We ran r2SCAN+rVV10 on GeReF₈ (space group #38) and found that its volume per atom is 12.0 Å^3/atom.
When cubic BaF₂ is calculated with PET-MAD-S 1.6+D3(BJ) (machine-learned potential), the volume per atom is 19.6 Å^3/atom. Measurements on it find a volume of 19.86 Å³/atom (diffraction).
We ran PBEsol on Sn (space group P6/mmm) and found that its volume per atom is 26.8 Å^3/atom. When Sn (I41/amd) is measured, the volume is 27.06 Å³/atom (298 K, diffraction).
When Co₃CrO₅(OH)₃ (space group #6) is calculated with r2SCAN, the volume per atom is 7.3 Å^3/atom.
We ran r2SCAN+rVV10 on the cesium thorium chloride Cs₂ThCl₆ (space group #225) and found that its volume per atom is 33.3 Å^3/atom. Measurements on Cs2ThCl6 (P-3m1) find a volume of 33.68 Å³/atom (diffraction).
We ran r2SCAN on the calcium magnesium rhodium hydride CaMgRhH₅ (space group #44) and found that its volume per atom is 10.3 Å^3/atom.
When ordered In₀.₅Al₀.₅N (space group #156) is calculated with PET-MAD-S 1.6 (machine-learned potential), the volume per atom is 12.9 Å^3/atom.
When the bismuth nickel titanium oxide Bi₂NiTiO₆ (space group #14) is calculated with r2SCAN+U, the volume per atom is 12.0 Å^3/atom.